Calculated properties

Crystal  Symmetry  System  measured  Method  Volume per atom [Å³ per atom]
Ca2CrWO6  P21/c  -  -  r²SCAN+U  11.4
CuTaO3  R-3c  -  -  r²SCAN  11.0
ordered Cs₀.₅Li₀.₅F  No. 123  -  Cs0.5Li0.5F (C2/c): volume = 17.88 Å³/atom (diffraction)  PBE  22.0
Al₂GaP₃  No. 119  -  -  GFN1-xTB (tight binding)  21.8
rock-salt CaSe  No. 225  -  -  PET-MAD-S 1.6 (machine-learned potential)  26.2
VK₂Si₃O₉  No. 146  -  -  PBE+U  14.8
NbHfLuO₆  No. 7  -  -  HSE06  11.7
Fe₈Nb₂Zr₂Y  No. 191  -  -  r²SCAN  15.4
HfSiC₂  No. 115  -1% uniaxial strain along [100]  -  PBE  13.2
cubic Cs3Sb  Fm-3m  -  -  PBE  50.9
WTa₂Bi₂K₂O₁₂  No. 40  -  -  r²SCAN  13.4
CaF2-type CoSi₂  -  at 2 GPa  CoSi2 (Fm-3m) at ambient pressure: volume = 12.87 Å³/atom (diffraction)  PBE  12.7